Computed values

Nb6PtAg (space group Pm-3) / r2SCAN / shear modulus μ: 78.3 GPa / modulus of elasticity: 207 GPa / lateral contraction ratio ν: 0.32 / mass density: 10.2 g/cm3 / K: 195 GPa / universal anisotropy factor AU: 0.82
Cs2Rb2(BF4)2Te (space group R-3m) / r2SCAN / shear modulus μ: 2 GPa / modulus of elasticity: 6 GPa
Sc3AgAl3Ge2 (space group P-62m) / r2SCAN / shear modulus μ: 54.5 GPa / modulus of elasticity: 138 GPa / lateral contraction ratio ν: 0.27 / mass density: 4.82 g/cm3 / K: 98.1 GPa / universal anisotropy factor AU: 0.34
CaRu6P4 (space group P-6m2) / r2SCAN / shear modulus μ: 108 GPa / modulus of elasticity: 282 GPa / lateral contraction ratio ν: 0.30 / mass density: 8.36 g/cm3 / K: 236 GPa / universal anisotropy factor AU: 0.15
AgTi2(PO4)3 (space group R-3c) / r2SCAN / shear modulus μ: 57.6 GPa / modulus of elasticity: 152 GPa / lateral contraction ratio ν: 0.32 / mass density: 3.49 g/cm3 / K: 139 GPa / universal anisotropy factor AU: 0.19
delafossite cuprous ferrite / r2SCAN+U+rVV10 / shear modulus μ: 49 GPa / modulus of elasticity: 134 GPa
Ca3In2As4 (space group Pnnm) / r2SCAN+rVV10 / shear modulus μ: 33 GPa / modulus of elasticity: 83 GPa
Y2InN (space group P63/mmc) / r2SCAN / shear modulus μ: 56 GPa / modulus of elasticity: 138 GPa
BaAg2GeF8 (space group P2/m) / r2SCAN / shear modulus μ: 11.7 GPa / modulus of elasticity: 32.1 GPa / lateral contraction ratio ν: 0.37 / mass density: 5.22 g/cm3 / K: 31.9 GPa / universal anisotropy factor AU: 4.4
FeNi2ZnN (space group P4/mmm) / r2SCAN / shear modulus μ: 81.3 GPa / modulus of elasticity: 214 GPa / lateral contraction ratio ν: 0.32 / mass density: 7.91 g/cm3 / K: 195 GPa / universal anisotropy factor AU: 0.57
Y2Ir3AuSi4 (space group P-4m2) / r2SCAN / shear modulus μ: 32.1 GPa / modulus of elasticity: 90.6 GPa / lateral contraction ratio ν: 0.41 / mass density: 10.4 g/cm3 / K: 172 GPa / universal anisotropy factor AU: 13
UFe4Al8 (space group I4/mmm) / r2SCAN / shear modulus μ: 86 GPa / modulus of elasticity: 208 GPa
Ag3Sc3ZrSe8 (space group R-3m) / r2SCAN / shear modulus μ: 16.2 GPa / modulus of elasticity: 44.4 GPa / lateral contraction ratio ν: 0.37 / mass density: 5.61 g/cm3 / K: 56.6 GPa / universal anisotropy factor AU: 5.4
DyHg (space group Pm-3m) / r2SCAN / shear modulus μ: 29.4 GPa / modulus of elasticity: 78.2 GPa / lateral contraction ratio ν: 0.33 / mass density: 12 g/cm3 / K: 75.8 GPa / universal anisotropy factor AU: 0.61
CrB-type strontium monosilicide / r2SCAN / shear modulus μ: 34 GPa / modulus of elasticity: 82 GPa
Gd3(BO3)S3 (space group P-1) / r2SCAN / shear modulus μ: 48.0 GPa / modulus of elasticity: 124 GPa / lateral contraction ratio ν: 0.29 / mass density: 6.14 g/cm3 / K: 97.4 GPa / universal anisotropy factor AU: 0.16
ScMg2In (space group P4/mmm) / r2SCAN / shear modulus μ: 29.0 GPa / modulus of elasticity: 74.2 GPa / lateral contraction ratio ν: 0.28 / mass density: 3.94 g/cm3 / K: 56.1 GPa / universal anisotropy factor AU: 5.4
TiTaMoCo (space group F-43m) / r2SCAN / shear modulus μ: 97.6 GPa / modulus of elasticity: 251 GPa / lateral contraction ratio ν: 0.29 / mass density: 10.7 g/cm3 / K: 197 GPa / universal anisotropy factor AU: 0.15
LaAu4Sb (space group F-43m) / r2SCAN / shear modulus μ: 8.0 GPa / modulus of elasticity: 23.3 GPa / lateral contraction ratio ν: 0.46 / mass density: 13.3 g/cm3 / K: 106 GPa / universal anisotropy factor AU: 0.15
MgCd7O8 (space group P3m1) / r2SCAN / shear modulus μ: 19.0 GPa / modulus of elasticity: 53.8 GPa / lateral contraction ratio ν: 0.42 / mass density: 6.23 g/cm3 / K: 104 GPa / universal anisotropy factor AU: 0.19
ZrO(SO4) (zirconyl sulfate) (space group C2/c) / r2SCAN / shear modulus μ: 35.4 GPa / modulus of elasticity: 88.4 GPa / lateral contraction ratio ν: 0.25 / mass density: 3.49 g/cm3 / K: 45.4 GPa / universal anisotropy factor AU: 2.7
YScCSe (space group P63mc) / r2SCAN / shear modulus μ: 75.4 GPa / modulus of elasticity: 185 GPa / lateral contraction ratio ν: 0.23 / mass density: 5.09 g/cm3 / K: 112 GPa / universal anisotropy factor AU: 0.05
MnSb4O12 (space group P1) / r2SCAN+U / shear modulus μ: 83.1 GPa / modulus of elasticity: 204 GPa / lateral contraction ratio ν: 0.23 / mass density: 6.07 g/cm3 / K: 123 GPa / universal anisotropy factor AU: 0.88
MgGeO3 (magnesium metagermanate) (space group P21/m) / r2SCAN+rVV10 / shear modulus μ: 32.0 GPa / modulus of elasticity: 83.2 GPa / lateral contraction ratio ν: 0.30 / mass density: 4.06 g/cm3 / K: 53.4 GPa / universal anisotropy factor AU: 23; vs measured: MgGeO3 (R-3): bulk modulus = 180 GPa (single crystal, high-pressure single-crystal X-ray diffraction); MgGeO3 (ilmenite, R-3): density = 4.97 g/cm³